Simulation summary

Formula & Symmetry & Case & experiment & Theory & Remark & Result \\
\hline
Sr3CaF8 & Pm-3m & - & - & r2SCAN meta-GGA & - & mass per unit volume 4.07 g/cm³; energy relative to competing phases 11 meV/atom; cohesive energy 5.44 eV atom⁻¹ \\
hcp elemental magnesium & P6$_3$/mmc & - & volume 23.79 Å³/atom (diffraction) & MEAM (force field) & - & cell volume per atom 23.2 Å^3/atom \\
zincblende Sn$_{0.5}$Ge$_{0.5}$ & - & (001)-plane biaxial strain: +1.6%, cell clamped out of plane & - & DFT-LDA & - & density of states N(E) averaged over approximately E$_F$ ± 0.2 eV 0.076 states/eV per atom \\
sodium niobium sulfide NaNbS$_3$ & Pna2$_1$ & - & - & r2SCAN meta-GGA & - & optical dielectric constant calculated with r2SCAN 12.58 \\
zirconium nickel phosphide Zr$_2$NiP$_2$ & P6$_3$/mmc & - & - & r2SCAN, for the best-conducting or the mean polarisation & above a zero of ε1 at 0.31 eV that is too damped to count & lowest plasmon energy (best-conducting or mean polarization) 19.42 eV \\
potassium silver selenide KAg$_3$Se$_2$ & C2/m & - & - & r2SCAN meta-GGA & without LO-TO splitting & highest phonon wavenumber at q = 0 (without LO–TO splitting) 170 1/cm \\
rutile osmium(IV) oxide & - & - & formation enthalpy -294.6 kJ/mol (tetragonal, 298 K) & MACE-MPA-0 (machine-learned potential) & - & heat of formation -1.06 eV atom⁻¹ \\
half-Heusler TiPtGe & F-43m & - & - & GW (G0W0 from PBE) & - & calculated bandgap 1.28 eV \\